r2SCAN+rVV10 predicts that Na2CdSnSe4 (space group Pmn21) has an energy of formation of -0.84 eV/atom.

r²SCAN gives hexagonal LiAuGa (space group #189) an energy of formation of -0.46 eV/atom.

GGA-PBEsol gives orthorhombic SnO2 (space group #20) a computed band gap of 2.02 eV. In experiments on SnO2 (P42/mnm), the band gap is 3.64 eV.

r²SCAN predicts that tetragonal RhCuH (space group #123) has a volume of 9.4 Å³/atom.

r²SCAN gives CaTiF6 (space group R-3) a density of 2.51 g/cm³ and a cohesive energy of 5.42 eV/atom.

HSE predicts that BaCr2Se2 (space group I4/mmm) has a computed band gap of 0.64 eV.

MACE-MPA-0 (machine-learned potential) gives hexagonal WC (uniaxial ε_[0001] = +2.4%, ε⊥ = 0) an energy relative to the unstrained cell of 17.17 meV/atom and a uniaxial stress, positive in tension of 22.25 GPa.

GGA-PBE predicts that cubic Ag3Pd (space group #221) has an energy of formation of -0.06 eV/atom.

AM05 predicts that B2 CoAl (space group Pm-3m) has a density of states within about 0.2 eV of the Fermi level of 0.421 states/eV per atom, a Drude plasma energy (mean over directions) of 4.060 eV and a resistivity times mean free path, ρλ (mean over directions) of 16.81 10⁻¹⁶ Ω m².

r²SCAN predicts that orthorhombic Sm3Tl5 (space group #65) has a density of 11.00 g/cm³ and a states at Fermi level of 0.547 per eV per atom.

r²SCAN gives hexagonal Li7B2 (space group #187) a density of 0.78 g/cm³, a cohesive energy of 2.68 eV/atom and a states at Fermi level of 0.34 per eV per atom.

GGA-PBEsol predicts that tetragonal MoW2 (space group #139) (lattice parameters set to NbW2 values) has a phonon-limited resistivity at 300 K of 6.5 μΩ cm.

GGA-PBE predicts that Dy3RuAl3Si2 (space group P-62m) has a density of 6.89 g/cm³, an energy above competing phases of -26 meV/atom and a states at Fermi level of 0.37 per eV per atom.

GGA-PBEsol predicts that RuPtAgTa (space group F-43m) (remark: doubtful) has a density of states within about 0.2 eV of the Fermi level of 0.200 states/eV per atom.

GGA-PBE gives monoclinic LuS2 (space group #14) a shear modulus of 46 GPa and a Young's modulus of 117 GPa.

r2SCAN+rVV10 predicts that orthorhombic Cs2EuCdSb2 (space group #26) (remark: the magnetic order is undecided) has a largest atomic moment of 6.91 μB, a magnetisation of 0.38 T, a size of the spin polarisation at Fermi level of 83 % and a lead of parallel spins over the best other order of 0.0 meV per magnetic atom.

r²SCAN predicts that cubic Cu4SnN4 (space group #215) (remark: doubtful: it includes the strain energy of another functional's geometry) has an energy of formation of 0.68 eV/atom.

PET-OMAD-S (machine-learned potential) gives InTe (space group Fm-3m) a bulk modulus of 45 GPa. When it is measured, the bulk modulus is 69.7 GPa (6-coordinate).

r²SCAN gives orthorhombic LiTiVO5 (space group #39) a volume of 12.0 Å³/atom.

r²SCAN predicts that Ta5W4Sn (space group R-3m) has a bulk modulus of 234 GPa.

r²SCAN predicts that tetragonal BaPbTi2O6 (space group #107) has a shear modulus of 56 GPa and a Young's modulus of 139 GPa.

r2SCAN, from the Fermi surface predicts that CaRhAsF (space group P4/nmm) has a mean plasma frequency of 3.22 eV.

RPBE predicts that hexagonal Ru3Ir (space group #187) has a density of states within about 0.2 eV of the Fermi level of 0.821 states/eV per atom and a mean Fermi velocity of 5.704 10⁵ m/s.

PET-OMAD-S (machine-learned potential) predicts that B1 LaS (at p = 0.5 GPa) has a volume of 24.6 Å³/atom. In the lab, LaS (Fm-3m) at ambient pressure shows a volume of 25.08 Å³/atom (diffraction).